Calculated properties

crystal; symmetry; experimental value; method; average volume per atom [Å³ per atom]
Cu₂La₂O₅; P4₂/m, tetragonal; Cu2La2O5 (Pbam): volume 12.44 Å³/atom (10 K, diffraction); DFT-PBEsol; 13.3
Co₂Si₂Ta; I4/mmm, tetragonal; -; DFT-r2SCAN; 12.5
Co₂DySi₂; I4/mmm, tetragonal; volume 15.10 Å³/atom (diffraction); DFT-r2SCAN; 14.4
AlBN₂; P3m1, trigonal; -; PET-MAD-S 1.6 (machine-learned potential); 8.2